## Pt3Co (C2/m, no. 12)
r2SCAN results
net magnetic moment μ: 0.75 μ_B/atom
lab value: Co0.25Pt0.75 (Pm-3m): saturation moment per atom 0.7 μB

## Pt3NbSi (P4/mmm, no. 123)
r2SCAN results
net magnetic moment μ: 0.00 μ_B/atom

## InBe2AgTe4 (I-42m, no. 121)
HSE06+D3 results
net magnetic moment μ: 0.00 μ_B/atom

## IrZr4 (I4/m, no. 87)
BEEF-vdW results
net magnetic moment μ: 0.00 μ_B/atom

## FeMn4Ta5 (P4/mmm, no. 123), (101) face, 8.9 Å slab
HISS results
net magnetic moment μ: 0.65 μ_B/atom

## SrNpO3 (Imma)
r2SCAN results
net magnetic moment μ: 0.00 μ_B/atom

## Sr2Y2C5N10 (C2/m, no. 12)
r2SCAN results
net magnetic moment μ: 0.00 μ_B/atom

## CoBr2 (P-3m1, no. 164)
RPBE results
remark: in its own antiferromagnetic order
net magnetic moment μ: 0.00 μ_B/atom

## 211 MAX phase AlTi2C
PBEsol results
net magnetic moment μ: 0.00 μ_B/atom

## BaLa2In2 (P4/mbm)
r2SCAN results
net magnetic moment μ: 0.07 μ_B/atom

## Ba16CuZn3Ga4N16 (Pmmm)
optB86b-vdW results
net magnetic moment μ: 0.00 μ_B/atom

## Pb2InFe3 (Cmmm, no. 65)
r2SCAN+rVV10 results
net magnetic moment μ: 1.28 μ_B/atom

## Ga4Bi2O9 (P21212, no. 18)
r2SCAN results
net magnetic moment μ: 0.00 μ_B/atom

## InBiBa2S5 (Cmc21, no. 36)
HSE06 results
net magnetic moment μ: 0.00 μ_B/atom

## Na3Mn2SbS6 (C2/m)
r2SCAN results
net magnetic moment μ: 0.00 μ_B/atom

## tetragonal Heusler SnFeRh2
HSE06 results
net magnetic moment μ: 1.07 μ_B/atom
lab value: saturation moment per atom 0.925 μB

## PdMgCe (P-62m, no. 189)
r2SCAN results
net magnetic moment μ: 0.42 μ_B/atom

## Al3VTi4 (Pmma, no. 51)
r2SCAN results
net magnetic moment μ: 0.00 μ_B/atom

## Hf3ScO (Pm-3m, no. 221)
r2SCAN results
net magnetic moment μ: 0.00 μ_B/atom

## Ni2Co7Y3 (R-3m, no. 166)
r2SCAN results
net magnetic moment μ: 0.82 μ_B/atom

## Ni2TiZr2 (P4/mbm, no. 127)
r2SCAN results
net magnetic moment μ: 0.00 μ_B/atom

## Mg4Mn3Ga3 (Cmcm)
r2SCAN results
net magnetic moment μ: 0.00 μ_B/atom

## RhNa5O4 (C2/m, no. 12)
r2SCAN results
net magnetic moment μ: 0.00 μ_B/atom

## NiTl2GeO6 (C2/m, no. 12)
r2SCAN+U results
net magnetic moment μ: 0.00 μ_B/atom